First-principles data

Calculations on Li5VSi2O9 in P1 with DD-r2SCANH yield a calculated Eg of 7.91 eV.
With HSE06 hybrid DFT, we obtain for AlPS4 in P222 a calculated Eg of 3.67 eV.
With r2SCAN meta-GGA, we obtain for LuIr in Fm-3m a calculated Eg of 0.00 eV.
With r2SCAN+rVV10, we obtain for AcAgTe2 in P-421m a calculated Eg of 1.42 eV.
With r2SCAN+rVV10, we obtain for Nb2AuC in P63/mmc a calculated Eg of 0.00 eV.
With AM05, we obtain for CsCl-type ScCu a calculated Eg of 0.00 eV. Measurements on it find a band gap of 0 eV (CsCl type, a metal, no gap).
With HSE06 hybrid DFT, we obtain for Li2Cd3SiSb4 in I-42m a calculated Eg of 0.79 eV.
With r2SCAN meta-GGA, we obtain for Ta6NbC7 in Immm (-1% biaxial strain in the (001) plane) a calculated Eg of 0.00 eV.
Calculations on RbHf2N3 in I4/mmm with DD-r2SCANH with spin-orbit coupling yield a calculated Eg of 2.70 eV.
With GLLB-SC, we obtain for hexagonal ZnTe in P63mc a calculated Eg of 2.13 eV. Measurements on ZnTe (P63mc) find a band gap of 2.3 eV (nanostructure, micro-photoluminescence of single nanowires at room temperature).
With DD-RSH-CAM with spin-orbit coupling, we obtain for zinc-blende ZnSe in F-43m a calculated Eg of 2.97 eV. In experiments on it, the band gap is 2.6 eV (0 K).
Calculations on KTaO3 in Pm-3m ((001) plane strained biaxially by +2.4%) with PBE0@PBE yield a calculated Eg of 4.45 eV. Experiment gives unstrained KTaO3 (Pm-3m) a band gap of 3.6 eV (powder, diffuse reflectance absorption spectroscopy).
With HSE06 hybrid DFT, we obtain for InGaS3 in Cc a calculated Eg of 3.08 eV. In the lab, InGaS3 (P61) shows a band gap of 2.73 eV (imaging spectroscopic ellipsometry).
With GW (G₀W₀@r2SCAN), we obtain for InAlTe3 in R3m a calculated Eg of 1.19 eV.
Calculations on ordered Cd0.5Zn0.5Se in R3m ((0001) plane strained biaxially by +2%) with HSE06@PBE yield a calculated Eg of 1.58 eV. Experimentally, unstrained Cd0.5Zn0.5Se (alloy, F-43m) has a band gap of 2.1 eV (experimental value quoted from Adachi's 2009 compilation).
With DFT (PBE), we obtain for SrAgP in P63/mmc a calculated Eg of 0.11 eV.